Simulation summary

| Crystal | Space group | System | Theory | Remark | Result | lab value |
|---|---|---|---|---|---|---|
| CoFeSnTa | F-43m | - | r2SCAN meta-GGA | - | CIELAB lightness L* 79; redness (a*) 5; CIELAB yellow-blue coordinate b* -3; CIELAB chroma C* 5 | - |
| Al3Ca3NbO14Si2 | P321 | Li_Ca | DD-RSH-CAM | - | (0/-) defect level above the top of the valence band 2.62 eV; (0/-) defect level below the bottom of the conduction band 5.05 eV | - |
| Gd2CoIrB4 | P21/m | temperature: 300 | Boltzmann equation in the hybrid HSE06 | without scattering by spins, k-mesh untested | average lattice thermal conductivity at room temperature from the Boltzmann transport equation (HSE06) 18.07 W/m-K; lattice thermal conductivity along the least conductive direction at room temperature (BTE, HSE06) 15.08 W/m-K; lattice thermal conductivity anisotropy ratio κ_max/κ_min at room temperature (BTE, HSE06) 1.33 | - |
| orthorhombic SnTi3 | - | (001) facet | r2SCAN meta-GGA | - | work function Φ 4.19 eV | - |
| C2CaN2S2 | C2/c | N_S | DD-RSH-CAM | - | (+/0) defect level above the top of the valence band 1.38 eV; (+/0) defect level below the bottom of the conduction band 4.55 eV; (0/-) defect level above the top of the valence band 2.33 eV; (0/-) defect level below the bottom of the conduction band 3.60 eV | - |
| Ir2S3 | Pbcn | hole transport | HSE06 + SOC | - | max. power factor/τ (T = 300 K) 6.7 ×10¹⁰ W/(m K² s); max. power factor/τ (T = 600 K) 20 ×10¹⁰ W/(m K² s); max. power factor/τ (T = 900 K) 33 ×10¹⁰ W/(m K² s) | - |
| 2H-SnS2 | P-3m1 | -3% uniaxial strain along [1-100] | rev-vdW-DF2 | - | frequency of the lowest Γ-point optical mode (negative values denote imaginary frequencies) 192.0 1/cm; average lattice thermal conductivity at room temperature 10.55 W/m-K; phonon thermal conductivity perpendicular to the c-axis at room temperature 14.54 W/m-K; isotopically pure lattice thermal conductivity κ_pure at room temperature, averaged over x, y and z 10.78 W/m-K | SnS2 (P-3m1): thermal conductivity 3.45 W/(m K) (nanostructure, 16 nm, in the basal plane, 295 K, microfabricated thermoelectric measurement platform) |
| Mn2VO6 | P42/mnm | - | r2SCAN+U | - | conduction-band effective mass parallel to the ab plane 0.96 m_0; me*[001] 2.2 m_0 | - |
| KNa4Pd3F12 | Im-3 | - | r2SCAN meta-GGA | - | μ0M 0.043 T; spin polarisation P(EF) -100 % | - |
| LaScSe6Y2 | R3 | hole transport | HSE06 + SOC | - | thermoelectric power at room temperature and a carrier density of 1e+18 cm⁻³ 446 uV/K; thermoelectric power at room temperature and a carrier density of 1e+19 cm⁻³ 258 uV/K; thermoelectric power at room temperature and a carrier density of 1e+20 cm⁻³ 128 uV/K; thermoelectric power at room temperature and a carrier density of 1e+21 cm⁻³ 54 uV/K | - |
| Ga4Mg2Sr | Immm | - | r2SCAN meta-GGA | - | mean atoms-in-molecules (AIM) charge on Sr 1.34 e; mean atoms-in-molecules (AIM) charge on Mg 1.47 e; mean atoms-in-molecules (AIM) charge on Ga -1.07 e | - |
| GaIr2Sr2Zn3 | Cm | - | r2SCAN meta-GGA | - | C46 1.1 GPa | - |